{"compound": "monoclinic Sr3CaPa2P6", "space_group": "#12", "method": "r2SCAN", "non-SOC r2SCAN band gap [eV]": 1.23}
{"compound": "GeBr2", "space_group": "Cmce", "method": "r2SCAN", "non-SOC r2SCAN band gap [eV]": 2.39}
{"compound": "LiAg3F4", "space_group": "Pmn21", "method": "r2SCAN", "non-SOC r2SCAN band gap [eV]": 1.00}
{"compound": "monoclinic Y(OH)Se", "space_group": "#11", "method": "r2SCAN", "non-SOC r2SCAN band gap [eV]": 2.54}
{"compound": "orthorhombic InPS4", "space_group": "#20", "lab value": "InPS4 (I-4): band gap = 3.44 eV", "method": "r2SCAN", "non-SOC r2SCAN band gap [eV]": 2.36}
{"compound": "monoclinic Li5SiN3", "space_group": "#15", "method": "r2SCAN", "non-SOC r2SCAN band gap [eV]": 2.92}
{"compound": "monoclinic PdGa2Br6Cl2", "space_group": "#12", "method": "r2SCAN", "non-SOC r2SCAN band gap [eV]": 1.68}
{"compound": "Sr3SnSe4", "space_group": "Pmm2", "method": "r2SCAN", "non-SOC r2SCAN band gap [eV]": 0.90}
{"compound": "monoclinic C6H15N3O7", "space_group": "#15", "method": "r2SCAN", "non-SOC r2SCAN band gap [eV]": 4.15}
{"compound": "tetragonal Zn2GeSiAs4", "space_group": "#82", "method": "r2SCAN", "non-SOC r2SCAN band gap [eV]": 0.99}
{"compound": "monoclinic Cs2Cd2Te2S", "space_group": "#12", "method": "r2SCAN", "non-SOC r2SCAN band gap [eV]": 2.06}
{"compound": "Ba2CeThP4", "space_group": "P2/m", "method": "r2SCAN", "non-SOC r2SCAN band gap [eV]": 0.72}
{"compound": "cubic YInF6", "space_group": "#225", "method": "r2SCAN", "non-SOC r2SCAN band gap [eV]": 6.89}
{"compound": "monoclinic (H3O)(HF)F", "space_group": "#14", "method": "r2SCAN", "non-SOC r2SCAN band gap [eV]": 8.04}
{"compound": "cubic Ca2AuAs", "space_group": "#225", "method": "r2SCAN", "non-SOC r2SCAN band gap [eV]": 0.47}
{"compound": "rhombohedral Rb2Pb(SeO3)2", "space_group": "#166", "method": "r2SCAN", "non-SOC r2SCAN band gap [eV]": 3.58}